1. C3PTa4 in R-3m, No. 166: DFT-PBEsol cell volume per atom 12.1 Å³/atom
2. AlSe in R-3m: r²SCAN+D3(BJ) cell volume per atom 24.9 Å³/atom
3. BaCa2FGaO4 in I4/mcm, No. 140, -2% equibiaxial strain in (001): DFT-HSE06 cell volume per atom 13.3 Å³/atom
4. CGe7In7O28Sc in P1, No. 1: DFT-r2SCAN cell volume per atom 12.4 Å³/atom
5. La3O6Sn in R-3, No. 148: DFT-r2SCAN cell volume per atom 17.5 Å³/atom
6. Pd3Zr in Pm-3m, No. 221: DFT-PBEsol cell volume per atom 15.6 Å³/atom; vs expt.: Pd3Zr (P63/mmc): volume 15.74 Å³/atom (diffraction)
7. ordered Hf0.5Zr1.5MoSi2 in Amm2, No. 38, +1% equibiaxial strain in (001): DFT-PBEsol cell volume per atom 16.9 Å³/atom
8. LaMgPd6 in P4/mmm: DFT-r2SCAN cell volume per atom 16.9 Å³/atom